How well do first-principles methods describe rock-salt RbF (Fm-3m)?

Heat capacity at 300 K. Calculations give 50.6 J/(K mol RbF) with DFT (PBEsol), 51.06 J/(K mol RbF) with DFT (PBE), 50.9 J/(K mol RbF) with PET-OMAD-S (machine-learned potential) and 49.28 J/(K mol RbF) with DFT (LDA). In the lab it is 12.6 cal/(mol K) (heat capacity, 298 K), 50.6 J/(mol K) (heat capacity, 298.15 K), 50.5 J/(mol K) (heat capacity, B1, 298.15 K) and 50.51 J/(mol K) (heat capacity, 298.15 K).

C44. Calculations give 11.65 GPa with SevenNet-0 (machine-learned potential), 9.2 GPa with DFT (r2SCAN), 9.6 GPa with revPBE+D3, 10.4 GPa with RPBE, 10.47 GPa with DFT (PBEsol), 10 GPa with vdW-DF-cx, 11.1 GPa with revTPSS, 10 GPa with DFT (LDA), 9.9 GPa with PBE+D3, 9.6 GPa with HSE06+D3, 10.8 GPa with hybrid DFT (HSE06), 10.8 GPa with PBE0, 10.7 GPa with HSEsol and 10.53 GPa with DFT (PBE). In the lab it is 9.65 GPa and 9.3 GPa (NaCl type, single crystal, 298 K).

Thermal expansion at 300 K. Calculations give 37.07 10⁻⁶/K with PET-OMAD-S (machine-learned potential), 37.86 10⁻⁶/K with DFT (PBE), 25.01 10⁻⁶/K with DFT (LDA) and 34.53 10⁻⁶/K with DFT (PBEsol). In the lab it is 27.5 10⁻⁶/K (295 K), 27 10⁻⁶/K (rock-salt) and 34 10⁻⁶/K (NaCl structure, 298 K, dilatometer).

Bulk modulus. Calculations give 26.4 GPa with r²SCAN, Reuss's bound at 300 K, 38.4 GPa with DFT (LDA), 26.8 GPa with hybrid DFT (HSE06), 27.1 GPa with PBE0, 27.03 GPa with PBE+D3(BJ), 25.25 GPa with SevenNet-0 (machine-learned potential), 30.5 GPa with HSEsol, 23.15 GPa with MACE-MPA-0 (machine-learned potential), 30.3 GPa with DFT (r2SCAN), 25.03 GPa with DFT (PBE), 29 GPa with DFT (PBEsol), 26.3 GPa with vdW-DF-cx, 32 GPa with rVV10 and 31.3 GPa with r²SCAN0. In the lab it is 26.7 GPa (ultrasonic), 26.2 GPa (NaCl structure, 298 K, adiabatic), 26.68 GPa (rocksalt, 298 K, isothermal, from compiled elastic constants) and 27.7 GPa (295 K, average of room-temperature measurements in Landolt-Börnstein).

Volume. Calculations give 23.38 Å³/atom with MACE-MPA-0 (a learned potential that was trained on PBE), at its own relaxed structure and not DFT's, 25.54 Å³/atom with revPBE, 23.03 Å³/atom with hybrid DFT (HSE06), 22.61 Å³/atom with vdW-DF-cx, 23.66 Å³/atom with DFT (PBE), 20.39 Å³/atom with DFT (LDA), 21.81 Å³/atom with r²SCAN+U+rVV10, 22.28 Å³/atom with MS2, 22.98 Å³/atom with PBE0, 21.66 Å³/atom with HSE06+D3, 22.33 Å³/atom with rVV10, 22.38 Å³/atom with DFT (r2SCAN), 22.06 Å³/atom with DFT (PBEsol) and 22.1 Å³/atom with PET-OMAD-S (machine-learned potential). In the lab it is 22.43 Å³/atom (diffraction).

TO phonon. Calculations give 168 cm⁻¹ with r²SCAN+rVV10, 110 cm⁻¹ with revPBE, 147 cm⁻¹ with DFT (PBEsol), 140 cm⁻¹ with PBE0, 165 cm⁻¹ with HSE06+D3, 162 cm⁻¹ with vdW-DF3-opt2, 172 cm⁻¹ with DFT (LDA), 159 cm⁻¹ with r²SCANh, 146 cm⁻¹ with MS2, 157 cm⁻¹ with DFT (r2SCAN), 125 cm⁻¹ with BEEF-vdW, 140 cm⁻¹ with hybrid DFT (HSE06), 159 cm⁻¹ with vdW-DF2 and 132 cm⁻¹ with DFT (PBE). Experiment gives 154 cm⁻¹ and 160 cm⁻¹ (far-infrared spectroscopy).